Simulation summary

Compound	Symmetry	Case	Functional	Remark	Result	measured
Mg4STe3	Cm	+2% biaxial strain in the (001) plane, other dimensions held	PBE0	-	calculated minimum direct energy gap 3.239 eV	-
GdIn3	Pm-3m	-	vdW-DF2	-	ΔE_f -0.31 eV/atom	-
Ba5Te3SSe	Cm	-	DFT-r2SCAN	doubtful	conduction-band effective mass 0.41 m_0	-
germanium oxide	Pna21	-	r2SCAN shifted to the HSE06 gap	-	n(0) 1.61; ε_∞ 2.60; n(589 nm) 1.63; long-wavelength refractive-index anisotropy 0.020; Δn(589 nm) 0.020; Abbe coefficient 52	GeO2 (P42/mnm): electronic permittivity 4.4 (along c); GeO2 (amorphous): refractive index 1.607 (at 589 nm); GeO2 (hexagonal, P3121): size of the birefringence 0.04
magnesium telluride	P42/mnm	at p = 1.5 GPa	DFT-r2SCAN	-	length of lattice vector a 7.636 angstrom; cell parameter along the c axis 4.630 angstrom; density 3.737 g/cm3; average nearest-neighbour interatomic distance 2.744 angstrom; smallest first-neighbour distance of magnesium 2.744 angstrom; distance from magnesium to the furthest atom in its first coordination sphere 2.782 angstrom	MgTe (wurtzite, P63mc) at ambient pressure: density 3.85 g/cm³
calcium manganese diphosphate	P21/c	-	r2SCAN+U	-	electron effective mass m_e* at 12° to [101] 0.48 m_0; conduction-band effective mass along b 0.53 m_0; [10−1]-direction electron mass 0.56 m_0	-
low quartz (silicon dioxide)	-	silver interstitial defect (Ag_i), in the growth limit that most favours this defect	r2SCAN with HSE06 band edges	further charges may be stable	formation energy with the Fermi level at midgap 2.75 eV	-
RbMnI2Br	I4cm	-	r2SCAN+U+rVV10	-	m_h* (ab plane) 0.79 m_0	-
zinc tin trioxide	R32	-	HSEsol	-	calculated E_gap 3.17 eV	ZnSnO3 (phase not stated): band gap 3.5 eV (1e+20 carriers per cm³)
Ca2YRh9	R-3m	-	DFT-r2SCAN	-	imaginary part of the interband dielectric function at 0.5 eV 132; imaginary part of the interband dielectric function at 0.75 eV 70; imaginary part of the interband dielectric function at 1 eV 56; imaginary part of the interband dielectric function at 1.25 eV 44; imaginary part of the interband dielectric function at 1.5 eV 36; imaginary part of the interband dielectric function at 2 eV 26	-
Hf2O3(CO3)	P321	-	DFT-HSE06	-	calculated E_gap 6.29 eV	-
non-crystalline silicon scandium lanthanum oxide (Si0.68Sc0.23La0.09O1.84)	-	-	a learned potential	-	density 2.913 g/cm3; number density (ρ_N) 69.821 atoms/nm³; average cation coordination number 4.611	-
Sr2Pd4Bi3As	P-4m2	-	DFT-r2SCAN	-	strontium electric field gradient (V_zz) -0.18 ×10²¹ V/m²; asymmetry parameter of the electric field gradient at Sr 0.25; Sr NQCC (absolute value) 1.33 MHz; highest zero-field quadrupole resonance frequency of the Sr nuclei 0.220 MHz; arsenic electric field gradient (V_zz) -8.82 ×10²¹ V/m²; asymmetry parameter of the electric field gradient at As 0.00	-
RbCo5S8	C2/m	-	DFT-HSE06	-	calculated direct band gap 1.65 eV; calculated band gap with SOC 1.26 eV	-
Hg3CrO5	Pca21	-	r2SCAN+U	-	energy above the hull (EAH) 5 meV per atom; density 8.58 g/cm3; formation enthalpy with spin-orbit coupling -1.000 eV/atom	-
C4H10ClNO	P-1	-	r2SCAN+rVV10	-	24 component of the elastic stiffness tensor in Voigt notation 1.2 GPa; 25 component of the elastic stiffness tensor in Voigt notation -2.2 GPa; 26 component of the elastic stiffness tensor in Voigt notation 3.5 GPa; 34 component of the elastic stiffness tensor in Voigt notation 1.0 GPa; 35 component of the elastic stiffness tensor in Voigt notation -6.1 GPa; 36 component of the elastic stiffness tensor in Voigt notation 1.4 GPa	-
Ti3V4Mo2	C2/m	-	DFT-r2SCAN	-	ρλ along the worst axis 21.0 ×10⁻¹⁶ Ω m²	-
Cu(001) in contact with Sr-terminated SrHfO3(010)	-	-	r2SCAN+rVV10	this method failed a lab check: a work of adhesion's change between two substrates	work of interfacial separation per unit area 0.950 J m-2; metal–substrate work of adhesion W_a (not exceeding 2σ_metal) 0.945 J m-2; equilibrium wetting angle θ_eq 122 °	-
CuSe6F2	P-1	-	r2SCAN+rVV10	-	bulk-to-shear modulus ratio 2.19; longitudinal elastic wave velocity (v_l) 2.71 km/s; transverse sound velocity 1.44 km/s; v_m 1.61 km/s; Debye temperature 171 K; κ_L,min 0.40 W/(m·K)	-
C10H6Cl6CoN2	P-4b2	-	r2SCAN+rVV10	-	N NQCC (absolute value) 3.39 MHz; highest zero-field quadrupole resonance frequency of the N nuclei 2.70 MHz	-
MnTe2	P63/mmc	-	r2SCAN+rVV10	not the ground state	density 6.447 g/cm3; average nearest-neighbour interatomic distance 2.745 angstrom; length of lattice vector a 3.846 angstrom; average Mn-site bond length (6 nearest neighbors) 2.745 angstrom	MnTe2 (Pa-3): density 6.15 g/cm³ (from lattice constant)
K2GeBr2Cl2	I4/mmm	-	r2SCAN+rVV10 shifted to the HSE06 gap	-	calculated excess of the optical onset over the energy gap 0.00 eV; direct absorption edge (α = 10 μm⁻¹) 2.04 eV; direct optical absorption coefficient α at λ = 589 nm 11 per μm; ideal PCE at 0.5 μm absorber thickness (direct transitions only) 24.3 %	-
Na2InGaTe4	Fmm2	-	DFT-PBEsol	-	V/N 35.6 Å³/atom	-
Al4Ga2N3P3	Cm	-	r2SCAN+D3(BJ)	-	density 3.517 g/cm3; average nearest-neighbour interatomic distance 2.030 angstrom; length of lattice vector a 5.996 angstrom; cell length b 10.40 angstrom; cell parameter along the c axis 6.117 angstrom; angle between the a and c axes of the conventional cell 108.9 °	-